Computed values

Task: estimate the HSE06 hybrid DFT result for trigonal CdBe2ZnS4 (P3m1).
Answer: mean electron effective mass 0.31 electron masses

Task: estimate the r2SCAN meta-GGA result for CaMgPt (P-62m).
Answer: interband ε2 (0.5 eV) 51, interband ε2 (0.75 eV) 40, interband ε2 (1 eV) 28, interband ε2 (1.25 eV) 24, interband ε2 (1.5 eV) 28 and interband ε2 (2 eV) 17

Q: What does r²SCAN+rVV10 with HSE06 band edges give for I4/mmm WSi2(110) on R3m BaTiO3(11-20) (remark: this method failed a lab check: a barrier's change between two metals on one substrate)?
A: The electron barrier is 0.261 eV and the hole barrier is 3.41 eV.

Q: What does rev-vdW-DF2 give for orthorhombic bismuth sulfochloride (Pnma) (with the lattice vectors of BiSBr)?
A: The calculated smallest direct gap is 1.846 eV.
In experiments on unstrained BiSCl (SbSI type, Pnma), the band gap is 1.89 eV.

Q: What does PET-OMat-S (machine-learned potential) give for orthorhombic Ta3W2Si3 (Imm2)?
A: The lowest optical phonon at the zone centre (negative if imaginary) is 41.52 cm⁻¹.

Task: estimate the r²SCAN+rVV10 with HSE06 band edges result for 4H SiC(11-20) deposited on orthorhombic Ta3N5(110).
Answer: valence offset (film less substrate) 0.698 eV and conduction offset (film less substrate) 1.60 eV

Q: What does HSE06 + SOC give for n-type carriers in tetragonal AgCuAl2Te4 (I-42m)?
A: The highest power factor over relaxation time (300 K) is 6.0 ×10¹⁰ W/(m K² s), the highest power factor over relaxation time (600 K) is 25 ×10¹⁰ W/(m K² s) and the highest power factor over relaxation time (900 K) is 51 ×10¹⁰ W/(m K² s).

Task: estimate the r2SCAN meta-GGA result for rhombohedral Ag3MnSc3S8 (R-3m) (remark: has imaginary modes).
Answer: most imaginary phonon frequency -22 cm-1

Task: estimate the r²SCAN+rVV10 result for triclinic TlBi2Cl7 (P-1).
Answer: mean on site force constant (Tl) 19 N/m, mean on site force constant (Bi) 124 N/m and mean on site force constant (Cl) 57 N/m

Task: estimate the r2SCAN meta-GGA result for KBeTiS3 (Cmcm).
Answer: states at the Fermi level 0.10 per eV per atom

Task: estimate the r²SCAN+rVV10 result for cubic InAs(110) grown on tetragonal Cu2ZnGeS4(110).
Answer: work of separation 0.79 J/m², shortest distance across 2.28 Å and interface dipole -0.22 eV

Task: estimate the r2SCAN meta-GGA result for tetragonal zinc diarsenide (I4122).
Answer: largest Pockels coefficient 0.21 pm/V, largest n3r 11.5 pm/V and largest n3r over the permittivity along the field 0.58 pm/V

Q: What does r2SCAN meta-GGA give for orthorhombic Ca2Ni7P4 (Pmn21)?
A: The permittivity at 633 nm (ε1) is -3.0 and the permittivity at 633 nm (ε2) is 16.

Q: What does r²SCAN+U give for trigonal gadolinium iron borate (P3121)?
A: The volume is 10.0 Å³ per atom.
In the lab, it shows a volume of 9.90 Å³/atom (90 K, diffraction).

Q: What does r2SCAN meta-GGA give for a Ti atom occupying a Hf lattice site (TiHf) (site 2 of 2) in hexagonal Hf2Pt3Ni3 (P63/mmc) (1 in every 12 substituted)?
A: The substitution energy is 0.54 eV.

Task: estimate the HSE06 + SOC result for a ZnTe0.4375Se0.5625/Zn0.0625Cd0.9375S0.8125Se0.1875 heterostructure on a (001) InP substrate.
Answer: electron barrier from the first layer into the second -0.845 eV, hole barrier from the first layer into the second 0.926 eV, calculated first layer's gap 1.885 eV and calculated second layer's gap 1.966 eV

Q: What does r2SCAN meta-GGA give for hexagonal Ba3LuPd2O9 (P63/mmc)?
A: The magnetisation is 0.054 T and the spin polarisation at Fermi level is -83 %.

Task: estimate the r2SCAN meta-GGA result for orthorhombic V2CrIr5 (Pbam).
Answer: net magnetic moment 0.00 μB per atom

Q: What does DD-RSH-CAM give for an I atom occupying a Se lattice site (ISe) in cubic BiRhSe (P213) (remark: further charges may be stable)?
A: The transition level above valence band (+1/0) is 0.50 eV and the transition level below conduction band (+1/0) is 0.02 eV.

Task: estimate the r2SCAN meta-GGA result for monoclinic PdAu3In2 (C2/m).
Answer: interband ε2 (0.5 eV) 117, interband ε2 (0.75 eV) 63, interband ε2 (1 eV) 43, interband ε2 (1.25 eV) 31, interband ε2 (1.5 eV) 23 and interband ε2 (2 eV) 14

Q: What does r2SCAN meta-GGA give for orthorhombic Zr3CoCu2 (Cmmm)?
A: The electrons per atom (filled shells, Zr 4d) is 3.2, the band centre from the Fermi level (filled shells, Zr 4d) is -2.16 eV, the electrons per atom (filled shells, Co 3d) is 7.7, the band centre from the Fermi level (filled shells, Co 3d) is -2.57 eV, the electrons per atom (filled shells, Cu 3d) is 9.6 and the band centre from the Fermi level (filled shells, Cu 3d) is -3.39 eV.

Task: estimate the r2SCAN meta-GGA result for monoclinic ZrTa3N6 (P21/m).
Answer: density 10.88 g/cm³, energy above competing phases 26 meV/atom, cohesive energy 7.18 eV/atom and states at Fermi level 0.17 per eV per atom

Task: estimate the r2SCAN meta-GGA result for MoSi2(110)/Si(111) interface with Al substituted for Si (1.95 x 10^14 cm^-2) (remark: the contact is strongly strained; an idealized interface; this method failed its lab check).
Answer: segregation energy (from the interior of Si) -1.09 eV, segregation energy (from the interior of MoSi2) -0.17 eV and partition energy (inside MoSi2 less inside Si) -0.92 eV

Q: What does r²SCAN+rVV10 give for triclinic PaSe2BrCl (P-1)?
A: The electron mass within layers is 1.9 m_e, the electron density of states mass is 2.8 m_e, the effective density of conduction states at 300 K is 1.2e+20 per cm³, the distance to the next conduction band of its spin is 0.19 eV, the distance to the conduction bottom of the other spin is 0.37 eV and the hole mass is 4.4 m_e.

Task: estimate the r2SCAN meta-GGA result for cubic CrCoIrAl (F-43m).
Answer: site moments (Cr) 1.90 μB, site moments (Co) 1.30 μB and site moments (Al) -0.07 μB

Task: estimate the r2SCAN meta-GGA result for Mg4AgSn (C2/c).
Answer: states at the Fermi level 0.34 per eV per atom

Task: estimate the HSE06 hybrid DFT result for LuInSe2 (R3m) (-1% biaxial strain in the (0001) plane).
Answer: lowest optical phonon at the zone centre (negative if imaginary) 39.78 cm⁻¹

Q: What does r2SCAN meta-GGA give for orthorhombic Mg5RhPd5Bi (Pmma)?
A: The density is 8.14 g/cm³, the cohesive energy is 3.64 eV/atom and the states at Fermi level is 0.332 per eV per atom.

Q: What does r2SCAN meta-GGA give for monoclinic Zr8C4N3 (C2/m)?
A: The adsorption energy of H by r2SCAN is -0.886 eV.

Q: What does r²SCAN+rVV10 give for amorphous Si82Al18 oxynitride with 73% N (remark: a learned potential made the glass)?
A: The density is 2.928 g/cm³, the Young's modulus is 199.183 GPa, the mean coordination of the cations is 4.027, the mean bond length is 1.745 Å and the formation energy is -1.561 eV/atom.

Task: estimate the r2SCAN meta-GGA result for tetragonal ZrZnAl2 (P4/mmm).
Answer: quadrupole coupling size (Zn) 13.9 MHz, highest NQR line (Zn) 4.18 MHz, field gradient Vzz (Al) 2.74 ×10²¹ V/m², field gradient's asymmetry (Al) 0.02, quadrupole coupling size (Al) 9.71 MHz and highest NQR line (Al) 2.91 MHz

Q: What does HSE06 hybrid DFT give for K3TaSeTe3 (R3m) (-1% uniaxial strain along [0001])?
A: The calculated band gap is 2.07 eV.